Computed values

crystal & space group & case & method & remark & result & experiment \\
\hline
CaTiO3 & R3c & - & DFT-PBEsol & - & density ρ 4.03 g/cc & CaTiO3 (Pnma): density = 4 g/cm³ \\
BaNb$_{2}$V$_{2}$O$_{11}$ & R-3m, rhombohedral & Li$_{i}^{0}$, 32 atoms/cell & DFT-PBE & - & maximum atomic displacement in the host lattice 0.104 angstrom & - \\
HfZr2CN2 & P-3m1 & - & DFT-PBEsol & - & lowest optical phonon frequency at Γ (imaginary shown as negative) 114.6 cm-1; 300 K lattice-scattering resistivity in the basal plane 12.91 μΩ cm; c-axis resistivity due to electron-phonon scattering at 300 K 15.85 μΩ cm; EPC constant λ 0.571; electron mean free path at 300 K 7.136 nm & - \\
fluorite CaF$_{2}$ & - & under 10 GPa pressure & RPBE & - & V/N 13.1 Å³/atom & CaF2 (Fm-3m) at ambient pressure: volume = 13.59 Å³/atom (diffraction) \\
CrRuOs & Ama2 & - & DFT-r2SCAN & - & E$_{form}$ 0.12 eV/atom & - \\
NbBiCl & P3m1, trigonal & ultrathin sheet, 1L & PBE+D3(BJ) & - & energy of cleavage 0.47 J m-2 & - \\
KLiTe & P4/nmm, tetragonal & under 2 GPa pressure & DFT-PBEsol & without LO-TO splitting & ω$_{max}$(Γ) 357 cm-1 & - \\
PtAlSi & F-43m & - & DFT-r2SCAN & - & density ρ 8.52 g/cc; cohesive energy per atom 5.44 eV/atom; density of states at the Fermi energy 0.30 per eV per atom & - \\
KMn$_{2}$SbTe & I4mm, tetragonal & - & DFT-r2SCAN & - & density ρ 4.49 g/cc; cohesive energy per atom 3.08 eV/atom & - \\
GaP & - & - & HSE06@PBE & - & calculated VBM–CBM gap 2.25 eV & band gap = 2.25 eV (zincblende, 300 K) \\
RbCoCl3 & P63/mmc & - & r²SCAN+U+rVV10 & - & density ρ 3.36 g/cc; formation energy with respect to competing phases -14 meV per atom & - \\
YNi & Pm-3m, cubic & (211) face, spin-paired calculation & DFT-r2SCAN & - & surface energy σ 1.29 J m-2 & - \\
VClF$_{2}$ & Cc, monoclinic & - & r²SCAN+U & - & magnetization M 0.50 Bohr magnetons per atom & - \\
K4H3Br & Pm-3m & - & PET-OMAD-S (machine-learned potential) & - & V/N 28.1 Å³/atom & - \\
fluorite-type SrCl2 & Fm-3m & - & DFT (LDA) & - & bulk elastic modulus 44 GPa & bulk modulus = 33.5 GPa (fluorite, 300 K, adiabatic, from single-crystal constants, pulse ultrasonic elastic constants) \\
LiTi5Ga3 & P63/mcm & - & DFT-r2SCAN & - & density ρ 5.31 g/cc; formation energy with respect to competing phases 37 meV per atom; cohesive energy per atom 4.14 eV/atom; density of states at the Fermi energy 0.68 per eV per atom & - \\